Calculated properties

Formula, Space group, System, Method, Remark, Result, measured
BaPtCuZn, R3m, -, r2SCAN, -, absorption of a small sphere in water (400 to 700 nm) 22 μm²/μm³; absorption of a small sphere in water (700 to 1350 nm) 7.7 μm²/μm³, -
La2BeGa2O7, P-421m, -, r2SCAN, -, field gradient Vzz (La) -20.5 ×10²¹ V/m²; field gradient's asymmetry (La) 0.01; quadrupole coupling size (La) 102 MHz; highest NQR line (La) 21.9 MHz; field gradient Vzz (Be) -0.02 ×10²¹ V/m²; field gradient's asymmetry (Be) 0.00, -
CaTa₂O₃(PO₄)₂, C2/c, -, r2SCAN, -, nearest neighbours (P–O) 1.51 Å; nearest neighbours (Ta–O) 1.88 Å; nearest neighbours (Ca–O) 2.34 Å, -
C₁₆H₂₀CaO₁₂P₂, P1̄, -, r2SCAN+rVV10, -, "electrons per atom (filled shells, O 2p) 4.9; band centre from the valence band top (filled shells, O 2p) -3.59 eV", -
AgNbN₂, R3̄m, -, HSE06, -, calculated least direct gap 1.80 eV; calculated band gap with spin-orbit coupling 1.58 eV, -
Tl₂CuNiCl₆, P3̄m1, -, LDA, -, density of states within about 0.2 eV of the Fermi level 0.451 states/eV per atom; spin polarisation near the Fermi level 66.06 %; largest spin moment on one atom 0.969 μB, -
CaV₄O₁₀, Pmm2, -, r2SCAN+U, -, mean field temperature 92 K; Curie Weiss temperature -97 K; magnon bandwidth 40 meV; fastest magnon speed 13 km/s, -
Y2Pd4InSn, P-3m1, -, r2SCAN, -, bulk modulus 112 GPa, -
CdSe6Br2, C2/m, -, r2SCAN+rVV10, -, energy above hull 41 meV/atom; cohesive energy 2.59 eV/atom; density 4.98 g/cm³, -
ZrTaS₄, P2/m, -, rev-vdW-DF2, -, "barrier to sliding 3.14 meV/Å²; barrier to sliding, at the harder gap if there are two 3.14 meV/Å²", -
Sr2MgAs2, Cmc21, -, r2SCAN and r2SCAN+rVV10, -, largest Pockels coefficient 1.53 pm/V; largest n3r 29.9 pm/V; largest n3r over the permittivity along the field 2.18 pm/V, -
scandium niobate, I4₁/a, -, r2SCAN, -, formation energy -3.34 eV per atom, -
hexagonal Ni₃Sn, -, "antimony-on-tin substitution, 1/6 substitution", rev-vdW-DF2, doubtful: it includes the strain energy of another functional's geometry, substitution energy 0.19 eV, -
Rb₂CaMnCl₆, Fm3̄m, -, HSE06, -, calculated least direct gap 5.71 eV, -
1T-rhodium ditelluride, -, -, r2SCAN+rVV10, -, resistivity times mean free path along worst axis 19.4 ×10⁻¹⁶ Ω m², -
Zn₄Se₃S, P4̄3m, -, HSE06, -, calculated least direct gap 2.64 eV, -
In₄SnBi₄, I4/m, -, r2SCAN+rVV10, -, calculated band gap 0.00 eV, -
C₂H₆N₂O₂, P2₁/c, -, r2SCAN+rVV10, -, calculated band gap 5.30 eV, -
HfWCr, Imma, -, r2SCAN, -, bulk modulus 172 GPa, -
In₂S₅, Cc, -, r2SCAN+rVV10, -, mean Bader charge (In) 1.33 e; mean Bader charge (S) -0.53 e, -
BiSbTeSe₂, R3m, -, B3LYP, it relaxed far from the starting structure, electronic permittivity 10.1, "BiSbTeSe2 (alloy, R-3m): electronic permittivity 35 (in the basal plane, infrared reflectance and interference fringes)"
Sr3ScIrO6, R-3c, -, r2SCAN, -, volume 13.7 Å³ per atom, -
Hf₃Cu₄Zn₂, C2/m, -, r2SCAN, -, elastic constant (C11) 184 GPa; elastic constant (C12) 96.0 GPa; elastic constant (C13) 110 GPa; elastic constant (C22) 239 GPa; elastic constant (C23) 101 GPa; elastic constant (C33) 158 GPa, -
Zr3IrS, Cmcm, -, r2SCAN, -, calculated band gap 0.00 eV, -